potassium persulfate [P-1] / DFT-r2SCAN / n-type DOS effective mass 21 m0 / CB effective density of states at 300 K 2.4e+21 cm⁻³ / energy separation to the next conduction band 1.78 eV / valence-band hole effective mass 29 m0 / density of states effective mass of holes 21 m0 / hole effective density of states (Nv) at 300 K 2.4e+21 cm⁻³
Ga5P4Sb [R3m], at 1.5 GPa / SG4 / softest optical mode frequency at q = 0 (negative if unstable) 36.81 cm^-1
D03 triiron silicide / MN15-L / DOS within ~0.2 eV of EF 0.680 states/eV per atom / mean Fermi velocity ⟨vF⟩ 4.377 10⁵ m/s / spin polarization P close to the Fermi level -54.00 % / maximum site-projected spin moment 2.713 Bohr magnetons [experimental value: ordered moment = 1.2 μB (for Fe)]
Cu5Au4Ga [P-1] / DFT-r2SCAN / single-crystal elastic constant C44 36.5 GPa / single-crystal elastic constant C55 36.1 GPa / single-crystal elastic constant C66 28.7 GPa / single-crystal elastic constant C14 11.2 GPa / single-crystal elastic constant C15 9.4 GPa / single-crystal elastic constant C16 -11.4 GPa
LiAg2BrCl2 [Cmc21] / r2SCAN+rVV10 / dNN(Li–Cl) 2.29 Å / dNN(Li–Br) 2.48 Å / dNN(Ag–Cl) 2.52 Å
Sr2MnNbO6 [I4/m] / r2SCAN+U / modulus of rigidity 80.2 GPa / E 206 GPa / lateral contraction ratio ν 0.28 / calculated density 5.57 g/cm³ / bulk modulus −V(∂P/∂V) 156 GPa / universal elastic anisotropy (AU) 0.18
TlAlSiO4 [R3c] / DFT-r2SCAN / net magnetization 0.0 μB/atom
Gd2ThMg [P4/mmm] / DFT-r2SCAN / modulus of the Gd atomic spin moment with SO coupling 7.39 Bohr magnetons
CaMg2Sb2 [P-3m1], (10-12) surface plane, terminated by Sb over Mg, from the bulk band edges / r2SCAN+rVV10 / surface electron affinity (EA) 3.3 eV
Sb(SeO3)2 [R3] / r2SCAN+rVV10 / DOS at EF with SOC 0.24 per eV per atom
TaCo2Al5 [I4/mmm] / HISS+SOC / bulk elastic modulus 169 GPa
beta-zirconium nitride bromide, Se substitutional on Br / r2SCAN+rVV10 with HSE06 band edges (remark: further charges may be stable) / trap level Et − Ev (-1/0) 0.69 eV / trap depth Ec − Et (-1/0) 1.68 eV
K2AgAuS2 [C2/m], (0 1 0) surface plane, 9.5 Å film / DFT-r2SCAN / surface electron affinity (EA) 2.1 eV
NiCu9Au2 [P-1] / DFT-r2SCAN / DOS at EF with SOC 0.28 per eV per atom
La3GeI3 [I4132] / r2SCAN+rVV10 / volume per atom 36 Å^3/atom [experimental value: volume = 35.75 Å³/atom (diffraction)]
wittichenite BiCu3S3 / r2SCAN+rVV10 / volume per atom 19 Å^3/atom [experimental value: volume = 19.26 Å³/atom (diffraction)]